WMoC (space group P2₁/c), (001) face, 6.0 Å slab | DFT-PBEsol | electron work function: 4.4 eV
BeGeN₂ (space group Pmc2₁) | hybrid DFT (HSE06) | calculated smallest direct band-gap energy Eg,dir: 4.81 eV [measured: band gap = 4.9 eV (powder, diffuse reflectance)]
CuSnO₂ (space group P4mm), 2D form, 3L | DFT (LDA) (remark: doubtful) | cleaving energy: 0.5 J m-2
BaPtSb (space group P6₃/mmc) | r2SCAN+rVV10 | transparency bandwidth above the lowest plasmon energy: 0.00 eV | hyperbolic window width ΔE: 0.45 eV | chroma: 11 | L*: 74 | a*: -1 | CIELAB yellow-blue coordinate b*: 11
ZrW₃Al₂C₂ (space group P3m1) | PET-OMat-S (machine-learned potential) | lowest Γ-point phonon frequency excluding acoustic modes (imaginary reported as negative): 58.36 1/cm
Ti₃AuO (space group Pm3̄m) | DFT (r2SCAN) | mass density: 8.46 g/cm3 | E_compound − E_competing phases: -42 meV atom⁻¹ | DOS at the Fermi level: 0.68 per eV per atom
CuAuS (space group Fd3̄m) | DFT (r2SCAN) | enthalpy of formation: -0.1 eV/atom
Li₂AlO₂F (space group P3̄m1) | DFT (r2SCAN) | mass density: 3.20 g/cm3 | E_compound − E_competing phases: 1 meV atom⁻¹
rhombohedral perovskite CsGeCl₃ | r2SCAN+rVV10 | mode-averaged longitudinal polar-optical phonon energy: 25 meV | total (electronic + ionic) dielectric constant used for polaron modeling: 11.0
Rb₂LiIrI₆ (space group P3̄m1) | r2SCAN+rVV10 | mass density: 5.07 g/cm3 | E_compound − E_competing phases: 39 meV atom⁻¹ | cohesion energy: 2.97 eV/atom
RuTi (space group Pm3̄m), (110) face, 12.8 Å slab | DFT (LDA) | calculated band-gap energy: 0.0 eV [measured: bulk RuTi (B2, Pm-3m): band gap = 0 eV (a metal, no gap)]
CuBeInS3 (space group Cc) | DFT (r2SCAN) | mass density: 4.21 g/cm3 | E_compound − E_competing phases: 36 meV atom⁻¹ | cohesion energy: 3.96 eV/atom
Cd4S3Se (space group Pm) | PET-OMat-S (machine-learned potential) | average volume per atom: 27 Å3/atom
RhSn₄ (space group P4/nbm) | DFT (r2SCAN) | magnetic moment: 0.0 μB per atom
Mo2AlC MAX phase (space group P63/mmc) | r2SCAN+rVV10 | magnetic moment: 0.0 μB per atom
antifluorite K₂Se (space group Fm3̄m), at p = 2 GPa | DFT-PBEsol | bulk modulus B0: 26 GPa